lithium niobate-type MgTiO₃; N12 (remark: without LO-TO splitting); highest Γ-point phonon frequency 789 cm⁻¹; vs measured: MgTiO3 (R-3): highest zone-centre phonon 714 cm⁻¹ (powder, 293 K, Raman spectroscopy)
CsSn2I5 [C2/m]; r2SCAN; ion-clamped dielectric constant 7.30
In₆CPN [P1̄, #2]; PET-MAD-S 1.6 (machine-learned potential); polycrystalline transverse sound velocity 1.702 km s⁻¹; Debye characteristic temperature from elastic data 209.2 K
Ca-Pd-Pt-Ga compound CaPdPtGa₂ [I4̄m2, #119]; r2SCAN; ΔHf -0.83 eV/atom
Mn₃PSe₈ [R3̄m, #166], for T = 300 K; r2SCAN+rVV10; median mean free path of heat-carrying phonons 79 nm; κ-weighted median phonon speed 2.4 km s⁻¹; κ-weighted median phonon relaxation time 25 ps
Cu(111) on rutile-type ZnF₂(100); r2SCAN+rVV10; separation between the metal and substrate slabs 2.01 angstrom
BaBiO(BO₃) [Pnma, #62]; r2SCAN; calculated Eg (direct) 4.18 eV
Ca₄MgAl₂Si₃O₁₄ [P1, #1], (110) facet; r2SCAN; specific surface energy 1.21 J m⁻²